formula & symmetry & system & experiment & theory & remark & result \\
\hline
GaYSc$_{3}$N$_{5}$ & Cmcm & - & - & vdW-DF-C09 & doubtful: it includes the strain energy of another functional's geometry & formation energy -1.9 eV per atom \\
Mn$_{2}$BeCs$_{2}$Se$_{4}$ & P4$_{2}$/nnm & - & - & HSE06 & - & theoretical E$_{g}$^dir 3.49 eV \\
Cs$_{2}$HBr & R$\bar{3}$m & - & - & HSE06 & - & theoretical E$_{g}$^dir 4.21 eV \\
cubic perovskite TiPbO$_{3}$ & - & at 8 gigapascals & - & HSEsol & - & theoretical E$_{gap}$ 2.6 eV \\
HfAs$_{2}$ & Pnma & - & - & r²SCAN & - & G 80 GPa; E 198 GPa \\
LaPb3 & Pm-3m & at 4 GPa & LaPb3 (Pm-3m) at ambient pressure: volume 30.16 Å³/atom (diffraction) & PBEsol & - & cell volume per atom 27 Å^3/atom \\
Ba$_{8}$Cs$_{2}$Te$_{9}$ & R$\bar{3}$m & - & - & r²SCAN+rVV10 & - & formation energy -1.9 eV per atom \\
Li$_{2}$CsSb & Pmmn & - & - & PBE & - & magnetic moment per atom 0.0 μB per atom \\